compound & symmetry & system & method & result & measured \\
\hline
LuHf$_2$Ru$_3$Si$_3$ & Amm2, orthorhombic & - & r²SCAN+rVV10 & density 10.81 g/cm³; energy above competing phases 3 meV/atom; cohesive energy 6.80 eV/atom; states at Fermi level 0.25 per eV per atom & - \\
Li4IBr3 & Pm-3m & - & PBE0@PBE & calculated band gap 6.67 eV & - \\
rock-salt TaC & Fm-3m & +1% biaxial strain in the (001) plane, other dimensions held & GGA-PBEsol & resistivity times mean free path, ρλ (in the basal plane) 6.990 10⁻¹⁶ Ω m²; resistivity times mean free path, ρλ (along c) 7.047 10⁻¹⁶ Ω m²; energy relative to the unstrained cell 6.145 meV/atom; mean in-plane stress, positive in tension 8.732 GPa & - \\
SnICl & Pnma & - & r²SCAN+rVV10 & lowest optical vibration at Γ 21 cm⁻¹; highest vibration at Γ, with the longitudinal shift 248 cm⁻¹; least principal static permittivity 10.37 & - \\
NdAlO$_3$ (neodymium aluminate) & R-3c, rhombohedral & - & GGA-PBE & shear modulus 117 GPa; Young's modulus 290 GPa & - \\
CdI2-type titanium ditelluride & - & two-dimensional (2D) nanosheet, number of layers: 2 & DFT-LDA & cleavage energy 0.34 J/m2 & - \\
MoRu$_2$Al & Fm-3m, cubic & - & MACE-MPA-0 (machine-learned potential) & shear modulus (Hill average) 72.44 GPa; Young's modulus (Hill average) 199.6 GPa; elastic constant C11 314.7 GPa; elastic constant C12 250.0 GPa; elastic constant C44 123.2 GPa; Poisson's ratio (Hill average) 0.378 & - \\
Mg$_8$Ti$_3$SiO$_{16}$ & P-4m2, tetragonal & - & r2SCAN meta-GGA & density 3.61 g/cm³; energy above competing phases 18 meV/atom; cohesive energy 5.91 eV/atom & - \\
PCl$_5$ (phosphorus pentachloride) & Cmm2, orthorhombic & - & r²SCAN+D4 & energy above competing phases 23 meV/atom & - \\
LiSbO$_2$ & C2/c, monoclinic & - & r²SCAN+rVV10 & density 4.43 g/cm³; energy above competing phases 57 meV/atom; cohesive energy 4.25 eV/atom & - \\
GaBSb$_2$ & R3m, rhombohedral & substitutional Si impurity at the Sb site (next to 3 B and 1 Ga), substitution level 1/14 & GGA-PBE & density of states within about 0.4 eV of the Fermi level 0.106 states/eV per atom & - \\
Li2AgAsSe4 & I-42m & - & GGA-PBEsol & density 4.54 g/cm³ & - \\
GdPdHg & P-62m, hexagonal & - & r2SCAN meta-GGA & net moment 2.48 μB/atom & - \\
YPtSb & F-43m & - & GGA-PBE & volume 24.2 Å³/atom & volume = 23.05 Å³/atom (diffraction) \\
HfMo2O8 & P213 & - & r2SCAN meta-GGA & energy of formation -2.55 eV/atom & - \\
MnTeO3 & Pnma & - & PBEsol+DMFT at 600 K & magnetic ions' share of the states at the poorer edge of the gap by DMFT, taken as 0 if there is no gap or a wide band sets it 10 %; mean lasting moment of the Mn atoms by DMFT 4.9 μB & - \\